Simulation summary

orthorhombic Ga4CO4 in Cmc21 was studied in r2SCAN, where its shear modulus equals 59.4 GPa, its Young's modulus equals 153 GPa, its Poisson ratio equals 0.29, its density equals 4.82 g/cm³, its hydrostatic bulk modulus equals 118 GPa and its universal anisotropy index equals 0.41. monoclinic Y2NiGa in P21/m was studied in r2SCAN, where its shear modulus equals 25.8 GPa, its Young's modulus equals 68.9 GPa, its Poisson ratio equals 0.34, its density equals 5.82 g/cm³, its hydrostatic bulk modulus equals 67.3 GPa and its universal anisotropy index equals 2.0. Within r2SCAN, tetragonal Sc5Co4Cu in P4/mmm is found to have a shear modulus of 57.7 GPa, a Young's modulus of 145 GPa, a Poisson ratio of 0.25, a density of 5.50 g/cm³, a hydrostatic bulk modulus of 98.4 GPa and a universal anisotropy index of 0.02. hexagonal ScZnIn in P63mc was studied in r2SCAN, where its shear modulus equals 56.0 GPa, its Young's modulus equals 135 GPa, its Poisson ratio equals 0.21, its density equals 6.21 g/cm³, its hydrostatic bulk modulus equals 76.4 GPa and its universal anisotropy index equals 0.11. rhombohedral Fe2Ru4AlGe in R-3m was studied in r2SCAN, where its shear modulus equals 127 GPa and its Young's modulus equals 324 GPa. orthorhombic ordered CaGe0.25Si0.75 in Pmm2 was studied in r2SCAN, where its shear modulus equals 41 GPa and its Young's modulus equals 98 GPa. Within r2SCAN, trigonal Co2Ga2Ge in P-3m1 is found to have a shear modulus of 81.7 GPa, a Young's modulus of 210 GPa, a Poisson ratio of 0.29, a density of 8.25 g/cm³, a hydrostatic bulk modulus of 164 GPa and a universal anisotropy index of 0.13. 1T-NiTe2 in P-3m1 was studied in r²SCAN+rVV10, where its shear modulus equals 26.9 GPa, its Young's modulus equals 69.4 GPa, its Poisson ratio equals 0.29, its density equals 7.68 g/cm³, its hydrostatic bulk modulus equals 48.3 GPa and its universal anisotropy index equals 2.3. Experiment gives it a density of 7.73 g/cm³ (melonite, natural mineral, composition may vary towards NiTe) and a bulk modulus of 53.3 GPa (synchrotron powder XRD at room temperature).